Calculated properties

tetragonal FeGeAsO (P4/nmm) by r²SCAN+rVV10 => ω_p 4.28 eV, v_F,rms 7.07 ×10⁵ m/s, bulk resistivity × electron mean free path 23.8 ×10⁻¹⁶ Ω m², minimum plasma energy ħω_p 0.46 eV, highest plasma frequency ω_p in any direction 5.23 eV, product of bulk resistivity and mean free path (ρ_0λ) along the optimal axis 16.0 ×10⁻¹⁶ Ω m²
ZnSiAs2(110) [I-42d] with an AlInP2(100) [P-4m2] [zincblende (110)] overlayer by r²SCAN+rVV10 with HSE06 band edges (remark: not checked against measurements) => valence band offset (AlInP2 relative to ZnSiAs2) -0.54 eV, conduction band offset (AlInP2 relative to ZnSiAs2) -0.04 eV
orthorhombic Bi2TeS2 (Pnma) by r²SCAN+rVV10 => shear modulus G 11 GPa, modulus of elasticity 29 GPa
Fe4AlGe (Pmc21) by r2SCAN => ⟨V_Bader⟩(Fe) 12.9 Å3, ⟨V_Bader⟩(Al) 7.4 Å3, ⟨V_Bader⟩(Ge) 15.4 Å3
Ti8GaSb2 (C2/m) by r2SCAN => per-atom electron population of the occupied Sb(5s) states 1.5, centroid of the occupied Sb 5s PDOS (E_F = 0) -10.40 eV, per-atom electron population of the occupied Sb(5p) states 3.8, centroid of the occupied Sb 5p PDOS (E_F = 0) -3.80 eV
monoclinic AuSn2 (C2/c) by BLYP => mean density of states in a window of roughly ±0.2 eV centred on E_F 0.417 states/eV per atom
trigonal tellurium (P3121) by r2SCAN (remark: doubtful: two programs disagree under PBEsol) => linear thermal expansion coefficient parallel to the c axis at room temperature -8.150 ppm/°C [lab value: linear thermal expansion coefficient = -1.6 10⁻⁶/K (trigonal, single crystal, along c, 293 to 373 K)]
antifluorite sodium selenide (Fm-3m) by r²SCAN+rVV10 => Na root mean square displacement (1D RMSD) at 0 K 0.071 angstrom, Se root mean square displacement (1D RMSD) at 0 K 0.047 angstrom
film of CaO(100) [Fm-3m] on YN(100) [Fm-3m] by r²SCAN+rVV10 => W_sep 2.21 J/m², minimum atom–atom distance between film and substrate 2.41 angstrom, interfacial dipole shift -1.15 eV
ScSb3Se4TeS (Pm), at 1.5 GPa by MACE-MPA-0+D3(BJ) (machine-learned potential) => mean atomic volume 25.3 Å3/atom
monoclinic Ag4CdSi2S7 (Cc) by r2SCAN (remark: without LO-TO splitting) => highest-frequency Γ mode without LO–TO splitting 567 cm⁻¹
LaAs2O4I (P4/mmm) by HSE06 => mean density of states in a window of roughly ±0.2 eV centred on E_F 0.035 states/eV per atom
monoclinic tantalum pentoxide (Cm), O self-interstitial by r²SCAN with HSE06 band edges (remark: further charges may be stable) => ε(3+/2+) − E_v 0.67 eV, E_c − ε(3+/2+) 3.97 eV, ε(2+/2−) − E_v 1.37 eV, E_c − ε(2+/2−) 3.27 eV
monoclinic hafnium oxide (P21/c), N interstitial complexed with substitutional Sn on the Hf site by PBE0 (remark: Sn_Hf–N_i(+5) may not be converged) => ε(5+/3+) − E_v 0.63 eV
triclinic C18H8F16I2N4 (P-1) by r²SCAN+rVV10 => mean atomic volume 11.8 Å3/atom [lab value: volume = 12.54 Å³/atom (153 K, diffraction)]
cubic K6BaBr8 (Fm-3m) by r²SCAN+rVV10 => Pugh ratio (K/G) 1.83, longitudinal acoustic velocity 2.83 km/s, transverse wave speed c_T 1.59 km/s, Debye sound velocity v_D 1.77 km/s, characteristic Debye temperature Θ 157 K, κ_L,min 0.30 W/m·K